Laboratory data

Researchers measured LaNbO3 (cubic, Pm-3m, Z = 1, powder, slight oxygen excess, Debye-Scherrer X-ray diffraction) and found that its unit cell volume is 64.96 Å³.
When Mg2Ni (hexagonal Mg2Ni, P6222, Z = 6, polycrystal, microcrystalline) is measured, the unit cell volume is 314.2 Å³.
Researchers measured Tc2As3 (P-1, Z = 4, diffraction) and found that its unit cell volume is 327.3 Å³.
When NiTe (P63/mmc, Z = 2, diffraction) is measured, the unit cell volume is 72.6 Å³.